Formula, Symmetry, Case, Functional, Remark, Result, experiment
SnGeO₃, #148, calculated at 300 K, r2SCAN+rVV10, -, median mean free path Λ of thermal energy carriers 200 nm; κ-weighted median phonon speed 3.2 km s⁻¹; median lifetime of heat-carrying phonons 57 ps, -
MgZrN₂, #141, -, HSE06 hybrid DFT, without LO-TO splitting, ω_max(Γ) 566 cm⁻¹, -
211 MAX phase Zr₂AlC, -, -, WC, doubtful: it includes the strain energy of another functional's geometry, ΔHf -0.74 eV atom⁻¹, -
Ba₅Mn₅O₁₄, #40, -, r2SCAN+U, -, me* (DOS) 12 m0; CB effective density of states at 300 K 1e+21 cm⁻³; CB1–CB2 separation within the CBM spin channel 0.00 eV; mh 7.9 m0; density of states effective mass of holes 5.6 m0; effective density of states in the valence band at 300 K 3.3e+20 cm⁻³, -
NaPO₃NH₃ (monosodium phosphoramidate), #173, substitutional C impurity at the O site (C_O), r2SCAN with HSE06 band edges, -, trap level Et − Ev (+1/0) 2.36 eV; trap depth Ec − Et (+1/0) 4.71 eV; trap level Et − Ev (0/−1) 5.25 eV; trap depth Ec − Et (0/−1) 1.82 eV; trap level Et − Ev (−1/−2) 5.61 eV; trap depth Ec − Et (−1/−2) 1.45 eV, -
raspite (PWO), #14, -, r2SCAN meta-GGA, without LO-TO splitting, ω_max(Γ) 890 cm⁻¹, highest zone-centre phonon 870 cm⁻¹ (Raman spectroscopy)
ReBr₂Cl₂, #12, -, HSE06 hybrid DFT, -, computed minimum direct energy gap 2.30 eV, -
La4O4Se2S, Amm2, holes, r2SCAN with spin–orbit coupling, -, thermoelectric power (TEP) at 300 K with doping of 1e+18 per cubic centimetre 566 uV/K; thermoelectric power (TEP) at 300 K with doping of 1e+19 per cubic centimetre 370 uV/K; thermoelectric power (TEP) at 300 K with doping of 1e+20 per cubic centimetre 196 uV/K; thermoelectric power (TEP) at 300 K with doping of 1e+21 per cubic centimetre 117 uV/K, -
ScPd₆Cu, #123, -, r2SCAN meta-GGA, -, elastic stiffness C11 202 GPa; elastic stiffness C12 148 GPa; elastic stiffness C13 148 GPa; elastic stiffness C33 208 GPa; elastic stiffness C44 81.3 GPa; elastic stiffness C66 77.8 GPa, -
La₂HfRh₄Sn₃, #115, -, r2SCAN meta-GGA, -, atomic volume 21.8 Å³/atom, -
Ni₂InSb, #187, -, r2SCAN+rVV10, -, atomic volume 16.9 Å³/atom, -
AgCd₂GaSe₄, #121, "substitutional N impurity at the Se site (N_Se), at the allowed chemical potentials that minimize its formation energy", r2SCAN+rVV10 with HSE06 band edges, further charges may be stable, E_form (EF at midgap) 3.29 eV, -